CsNaCdO2 (C2/m)
functional: DFT-r2SCAN
E_f: -1.30 eV atom⁻¹

YPdSn (Pnma)
functional: DFT-r2SCAN
mean Bader basin volume V_Bader of Y: 16.2 Å^3
mean Bader basin volume V_Bader of Pd: 24.4 Å^3
mean Bader basin volume V_Bader of Sn: 25.5 Å^3

MnIrCoSn (F-43m), +2% uniaxial strain along [110]
functional: DFT-PBEsol
net magnetization: 1.25 Bohr magnetons per atom

Cs2SnP2Se6 (P21/c)
functional: DFT-HSE06
calculated smallest direct gap: 2.71 eV
calculated E_g^SOC: 2.70 eV
calculated minimum vertical band gap in the presence of SOC: 2.70 eV
lab value: band gap = 2.06 eV (monoclinic)

BaMn(BO3)2 (R-3)
functional: r2SCAN+U and HSE06
static k value: 10.9

Ni5Cu2Zn (I4/mmm)
functional: DFT-r2SCAN
CIE L*: 85
a* (CIELAB colour): -1
b*: 7
C* (CIELAB color): 7

Pb2FePaO8 (Cmmm)
functional: DFT-r2SCAN
volume: 13.6 Å³ per atom

monoclinic LiVO3
functional: r2SCAN + SOC
valence-band spin-splitting energy: 0.00 meV
valence-band spin-splitting coefficient α: 0.00 eV Å
spin-orbit-induced spin splitting in the conduction band: 0.00 meV
conduction band spin splitting parameter α_c: 0.00 eV Å

FeSb4O12 (P1)
functional: r2SCAN+U
E above hull: 114 meV per atom
volumetric mass density: 5.93 g/cm^3
heat of formation with spin-orbit effects included: -1.413 eV atom⁻¹

Eu2H3Cl (P-3m1), +0.8% biaxial strain in the (0001) plane
functional: DFT-HSE06
net magnetization: 2.33 Bohr magnetons per atom

Zr2CrPt (P4/mmm)
functional: DFT-r2SCAN
E_f: -0.45 eV atom⁻¹

YSc5N6 (C2/m), valence-band holes
functional: HSE06 + SOC
peak thermoelectric power factor per relaxation time at 300 K: 9.3 ×10¹⁰ W/(m K² s)
peak thermoelectric power factor per relaxation time at 600 K: 27 ×10¹⁰ W/(m K² s)
peak thermoelectric power factor per relaxation time at 900 K: 50 ×10¹⁰ W/(m K² s)

SrAu (P21/m)
functional: DFT-r2SCAN
interband part of Im ε(ω) at a photon energy of 3 eV: 6.0
interband part of Im ε(ω) at a photon energy of 5 eV: 4.4

La2Rh3Ge5 (Ibam)
functional: DFT-r2SCAN
incompressibility K: 125 GPa

CrMnFeAl (R3m)
functional: DFT-r2SCAN
ρλ along the worst axis: 99.3 ×10⁻¹⁶ Ω m²

Cs2CaH4 (I4/mmm)
functional: an estimate of Ce³⁺'s light (r2SCAN+U ΔSCF and a learned potential's force constants, scaled to measurement)
estimated Ce³⁺ 5d–4f photoluminescence (PL) energy: 1.98 eV

PbSnSeTe (P4mm)
functional: DFT-HSE06
calculated bandgap energy: 0.34 eV

Li4Pt3Si (R32)
functional: DFT-r2SCAN
E_f: -0.76 eV atom⁻¹

La4InGa2 (R-3m)
functional: DFT-r2SCAN
ρλ along the worst axis: 24.0 ×10⁻¹⁶ Ω m²

Mn3Fe2V(PO4)6 (P1)
functional: DFT-HSE06
calculated bandgap energy: 1.25 eV

HfNbCSn(11-20) slab (P-3m1), 8.2 Å film
functional: SG4
work function Φ: 3.68 eV

PdNiCuAl (I-4m2)
functional: DFT-PBEsol
orientationally averaged ρλ figure of merit: 10.11 10⁻¹⁶ Ω m²
in-plane ρλ product: 14.28 10⁻¹⁶ Ω m²
ρλ product along [001]: 6.384 10⁻¹⁶ Ω m²
ν_VRH: 0.332
longitudinal sound velocity v_l (polycrystalline): 5.676 km/s
aggregate shear-wave velocity V_S: 2.845 km/s

BaTb2Mn2O7 (C2/m)
functional: r2SCAN+U
volume: 12.7 Å³ per atom
lab value: volume = 12.66 Å³/atom (diffraction)

MgCu4Sn (F-43m)
functional: DFT-r2SCAN
net magnetization: 0.00 Bohr magnetons per atom

Mg2LaAs2 (P-3m1), Sr atom occupying a La lattice site, 1 in 9
functional: WC
density of states N(E) averaged over approximately E_F ± 0.4 eV: 0.337 states/eV per atom

CaRh3Ga2 (P6/mmm)
functional: DFT-r2SCAN
Ca 3d contribution to N(E_F) in states per eV per Ca atom: 0.16
Rh 4d contribution to N(E_F) in states per eV per Rh atom: 0.64
Ga 4s contribution to N(E_F) in states per eV per Ga atom: 0.052
Ga 4p contribution to N(E_F) in states per eV per Ga atom: 0.30

Ba3Sc2O5S (P4/mmm), at 300 K
functional: DFT-r2SCAN
median phonon group velocity (heat-carrying modes, κ_max direction): 2.3 km/s
median phonon scattering time for heat-carrying modes in the direction of best heat conduction: 4.1 ps

YHgO6I (P312), on the lattice of AcHgO6I
functional: DFT-r2SCAN
lowest zone-centre optic mode frequency (negative when imaginary): 36.44 cm-1
direction-averaged optical dielectric constant: 4.107
isotropically averaged refractive index n(λ → ∞): 2.027

Y5ScSe6 (C2/m)
functional: DFT-r2SCAN
mean Bader basin volume V_Bader of Y: 16.1 Å^3
mean Bader basin volume V_Bader of Sc: 12.2 Å^3
mean Bader basin volume V_Bader of Se: 31.2 Å^3

Tl2SnBr6 (Fm-3m)
functional: DFT-r2SCAN
remark: doubtful
hole effective mass m_h* harmonically averaged over directions: 1.170 m_e

Rb3Dy2ErO6 (C2/m)
functional: DFT-r2SCAN
average Bader charge of Rb: 0.81 e
average Bader charge of Dy: 2.12 e
average Bader charge of Er: 2.13 e
average Bader charge of O: -1.46 e

LaY3Ge2Mo2O16 (C2), +1.5% biaxial strain in the (010) plane
functional: DFT-HSE06
calculated bandgap energy: 3.69 eV